Computed values

DFT (r2SCAN) gives DyCo3Ga2 in P6/mmm a mean atomic volume of 15 Å^3/atom.

PET-OMAD-S (machine-learned potential) gives MnP-type WP in Pnma (-0.75% uniaxial strain along [010]) a mean atomic volume of 14 Å^3/atom. In experiments on unstrained WP (Pnma), the volume is 14.39 Å³/atom (diffraction).

DFT (r2SCAN) gives Fe4RhGe in P4/mmm a mean atomic volume of 12 Å^3/atom.

MACE-MPA-0 (machine-learned potential) predicts that tetragonal SmCr₂Si₂ in I4/mmm, no. 139 has a mean atomic volume of 16 Å^3/atom.

DFT (PBEsol) gives tetragonal TiFe₂In in P4/mmm, no. 123 a mean atomic volume of 13 Å^3/atom.

DFT (r2SCAN) gives tetragonal UCoGa₅ in P4/mmm, no. 123 a mean atomic volume of 18 Å^3/atom. Experimentally, it has a volume of 17.24 Å³/atom (diffraction).

r2SCAN+rVV10 predicts that Cr2AuSe4 in Fd-3m has a mean atomic volume of 21 Å^3/atom.

DFT (PBEsol) predicts that rhombohedral Na₂ScO₆Cl in R3̄, no. 148 has a mean atomic volume of 10 Å^3/atom.

DFT (r2SCAN) gives monoclinic K₂RaPb₄ in C2/c, no. 15 a mean atomic volume of 39 Å^3/atom.

DFT (r2SCAN) gives orthorhombic In₅S₅Br in Pmn2₁, no. 31 a mean atomic volume of 25 Å^3/atom. In the lab, it shows a volume of 23.90 Å³/atom (diffraction).

DFT (PBEsol) predicts that Au3TaSe4 in P-43m has a mean atomic volume of 27 Å^3/atom.

DFT (PBEsol) gives orthorhombic ordered Zn₀.₇₅Hg₀.₂₅S₀.₇₅Te₀.₁₂₅Se₀.₁₂₅ in Imm2, no. 44 (ε_biax = -1.6% in the (001) plane) a mean atomic volume of 22 Å^3/atom.

DFT (r2SCAN) predicts that orthorhombic ordered Cd₀.₂Zn₀.₈S in Imm2, no. 44 has a mean atomic volume of 21 Å^3/atom.

PET-OMat-S (machine-learned potential) gives Ni12AlSi3 in P4/mmm a mean atomic volume of 11 Å^3/atom.

r2SCAN+rVV10 gives C18H14BrNO2 in P-1 a mean atomic volume of 10 Å^3/atom.

DFT (r2SCAN) gives tetragonal YFeRuB₂ in I4̄m2, no. 119 a mean atomic volume of 13 Å^3/atom.

rVV10 predicts that trigonal SnZr₂S₃Se₃ in P3m1, no. 156 has a mean atomic volume of 25 Å^3/atom.

DFT (r2SCAN) gives monoclinic W₂RuSi₃ in P2₁, no. 4 a mean atomic volume of 14 Å^3/atom.

DFT (r2SCAN) gives CaMg2(AsO4)2 in R-3 a mean atomic volume of 12 Å^3/atom.

r2SCAN+rVV10 gives tetragonal Y₂GaS in I4₁/amd, no. 141 a mean atomic volume of 23 Å^3/atom.

DFT-LDA predicts that rhombohedral PbIn₂O₄ in R3̄m, no. 166 has a mean atomic volume of 16 Å^3/atom.

optB86b-vdW gives Sn2Ta2O7 in Fd-3m a mean atomic volume of 14 Å^3/atom. Experimentally, it has a volume of 13.04 Å³/atom (diffraction).

LAK predicts that tetragonal CaPtCuGe₂ in I4̄m2, no. 119 has a mean atomic volume of 19 Å^3/atom.

MACE-MPA-0 (machine-learned potential) predicts that MgSbSe2I in C2/m (+1.6% uniaxial strain along [100]) has a mean atomic volume of 29 Å^3/atom.